formula	space group	observed	functional	result
Sr₇Mn₄O₁₅	#14	-	r2SCAN+U	calculated least direct gap slope with log volume -3.29 eV; log moment slope with log volume 0.34; hydrostatic bulk modulus 115 GPa
Ba₃BiFe₂O₈	#164	-	r2SCAN+U	calculated least direct gap slope with log volume -2.14 eV; log moment slope with log volume 0.03; hydrostatic bulk modulus 85.0 GPa
C14H10Cl2Cu2N4	P21/c	-	r2SCAN+rVV10	calculated least direct gap slope with log volume 0.94 eV; hydrostatic bulk modulus 15.6 GPa
BiPO4	P21/m	BiPO4 (monazite-type monoclinic (phase II), P21/c): bulk modulus 101 GPa (300 K, high-pressure powder XRD)	r2SCAN meta-GGA	calculated least direct gap slope with log volume 1.56 eV; hydrostatic bulk modulus 55.3 GPa